DFT results

Compound & Symmetry & Case & Theory & Remark & Result & experiment \\
\hline
TiNiF₆ & Fm-3m & - & r2SCAN+U & has imaginary modes; without LO-TO splitting & highest-frequency Γ mode without LO–TO splitting 686 cm^-1 & - \\
CaB₃O₆H & Pna2₁ & - & r2SCAN meta-GGA & - & ⟨q_Bader⟩(Ca) 1.67 e; ⟨q_Bader⟩(H) 0.61 e; ⟨q_Bader⟩(B) 2.44 e; ⟨q_Bader⟩(O) -1.60 e & - \\
TbInO3 & P63cm & at 300 K & r2SCAN meta-GGA & - & wavenumber below which modes carry 50% of the heat in a polycrystal with 100 nm grains 71 cm^-1; wavenumber below which modes carry 90% of the heat in a polycrystal with 100 nm grains 150 cm^-1 & - \\
YLaSr₂S₄ & P2/m & - & r2SCAN+rVV10 & - & imaginary part of the interband dielectric function at 0.5 eV 2.0; imaginary part of the interband dielectric function at 0.75 eV 6.0; imaginary part of the interband dielectric function at 1 eV 4.4; imaginary part of the interband dielectric function at 1.25 eV 1.9; imaginary part of the interband dielectric function at 1.5 eV 1.0; imaginary part of the interband dielectric function at 2 eV 1.0 & - \\
Pb2Se3 & R-3m & - & DFT-LDA & - & cell volume per atom 25.8 Å^3/atom & - \\
β-gallium oxide & C2/m & Be_Ga-S_O complex & HSE06 hybrid DFT & - & defect magnetic moment μ in the q = +3 state 0 μB; defect magnetic moment μ in the q = +1 state 0 μB; defect magnetic moment μ in the q = -1 state 0 μB & - \\
Au3Cu2 & I4/mmm & Pt substituting for Cu, 1 in 10 & r2SCAN meta-GGA & - & unit-cell parameter a 2.850 Å; lattice parameter c 18.86 Å; average nearest-neighbor distance at the 12-coordinate dopant site 2.780 Å; change in average atomic volume 1.087 % & - \\
Mg2In9Bi & P4/mmm & - & r2SCAN meta-GGA & - & Fermi-level DOS including spin-orbit effects 0.42 per eV per atom & - \\
copper aluminum disulfide & P6₃/mmc & +2.4% axial strain in the [11-20] direction & r2SCAN meta-GGA & - & energy relative to the unstrained structure 3.413 meV/atom; uniaxial normal stress (compression negative) 2.408 GPa & - \\
6H-SiC (000-1) contacted by NbSn₂ & - & - & r2SCAN meta-GGA & - & interfacial energy σ 1.55 J m-2 & - \\
ordered Hg₀.₅Zn₀.₅Se & I-42d & - & r2SCAN meta-GGA & - & magnetic moment per atom 0.00 μB/atom & - \\
SrTiF6 & Fm-3m & electrons & r2SCAN with spin–orbit coupling & The electrons are so heavy that they may hop rather than move in bands, which the calculation assumes & max. power factor/τ (T = 300 K) 14 ×10¹⁰ W/(m K² s); max. power factor/τ (T = 600 K) 9.9 ×10¹⁰ W/(m K² s); max. power factor/τ (T = 900 K) 7.0 ×10¹⁰ W/(m K² s) & - \\
CdB₂F₈ & C2/c & - & r2SCAN meta-GGA & - & E_above_hull 20 meV/atom; crystal binding energy relative to isolated atoms 4.79 eV/atom; calculated density 3.42 g/cm^3 & - \\
Ba2AlNbS6 & R-3m & - & r2SCAN meta-GGA & - & conduction-band effective mass 0.46 m_e & - \\
NiLuC₂ & Amm2 & - & BLYP & - & compressional wave velocity v_p 5.42 km s⁻¹; transverse speed of sound 3.09 km s⁻¹; Θ_D 440 K & NiLuC2 (monoclinic CDW superstructure, Cm): Debye temperature = 500 K (single crystal, calorimetric, low temperature specific heat) \\
Cu₃GeO₄ & Pmn2₁ & - & r2SCAN meta-GGA & - & first moment of the normalized copper partial phonon density of states 140 cm^-1; first moment of the normalized germanium partial phonon density of states 278 cm^-1; first moment of the normalized oxygen partial phonon density of states 425 cm^-1 & - \\
LaPt2Ge & Pnma & (100) surface, 3.8 Å film & r2SCAN+SOC & doubtful: it includes the strain energy of another functional's geometry & specific surface energy 1.18 J m-2 & - \\
HfZnCu₂S₄ & I-42m & - & r2SCAN with spin–orbit coupling & - & VB spin splitting 0.00 meV; conduction-band spin splitting 0.00 meV; spin-splitting coefficient α_CB 0.15 eV Å & - \\
cesium hexachloromolybdate(IV) & Fm-3m & - & r2SCAN+U+rVV10 & - & average on-site harmonic force constant for cesium 29 N/m; average on-site harmonic force constant for molybdenum 280 N/m; average on-site harmonic force constant for chlorine 71 N/m & - \\
LiCaVF6 & P312 & - & r2SCAN+U & - & magnetization 0.21 T & - \\
cesium auride & Cmcm & - & r2SCAN meta-GGA & - & c-axis hole effective mass 0.33 m_e; m*_h,b 0.41 m_e; effective mass of holes in the a direction 0.42 m_e & - \\
zincblende aluminum phosphide & F-43m & self-localized hole & r2SCAN meta-GGA & no self-trapped carrier was found & E_trap 0.00 eV & - \\
delafossite copper indium oxide & R-3m & Inᵢ & r2SCAN with HSE06 band edges & further charges may be stable & number of unpaired electrons in the +2 charge state 1; number of unpaired electrons in the +1 charge state 0.00 & - \\
cesium nitrate & R3m & - & r2SCAN+rVV10 & - & formation energy per atom -1.12 eV/atom & CsNO3 (P31): formation enthalpy = -506 kJ/mol (298 K) \\
C₁₆H₁₁OCl & P1 & - & r2SCAN+rVV10 & - & closest C–H contact distance 1.08 Å; closest C–O contact distance 1.23 Å; first-neighbor distance r(C–C) 1.35 Å; closest C–Cl contact distance 1.74 Å & - \\
aluminum (001)/WC-terminated ditungsten carbide (110) & - & - & r2SCAN+rVV10 & this method failed its lab check & W_sep 3.38 J m-2; work of adhesion W_ad (at most 2γ_metal) 2.39 J m-2; contact angle 0 degrees & - \\
C₉H₁₆CuN₂O₇ & P-1 & - & r2SCAN+rVV10 & - & ⟨q_Bader⟩(N) -1.23 e; ⟨q_Bader⟩(H) 0.34 e; ⟨q_Bader⟩(Cu) 1.19 e; ⟨q_Bader⟩(C) 0.52 e; ⟨q_Bader⟩(O) -1.26 e & - \\
ZrNi2Pt & P4/mmm & - & r2SCAN meta-GGA & - & small-sphere absorption in water over the 400–700 nm range 7.1 μm²/μm³; small-sphere absorption in water over the 700–1350 nm range 1.6 μm²/μm³ & - \\
ZnY₃ & P4/mmm & Cu_Zn, 1 out of 8 & DFT (PBEsol) & - & density of states within about 0.4 eV of the Fermi energy 1.238 states/eV per atom & - \\
Nb2RuB2 & P4/mnc & - & r2SCAN meta-GGA & - & ⟨q_Bader⟩(Nb) 1.38 e; ⟨q_Bader⟩(Ru) -0.65 e; ⟨q_Bader⟩(B) -1.05 e & - \\
CdBa₂TeO₆ & R-3 & - & DFT (PBEsol) & - & hole effective mass m_h* harmonically averaged over directions 1.951 m_e & - \\
CoTe & P4/nmm & sheet, 4 layers & DFT-LDA & - & WF 4.33 eV & - \\